composition	cell volume V (measured) [Å³]
CeIn5Co (P4/mmm, Z = 1, diffraction)	159.6
Zr5Ga3 (hexagonal D8_8, P63/mcm, Z = 2)	319.7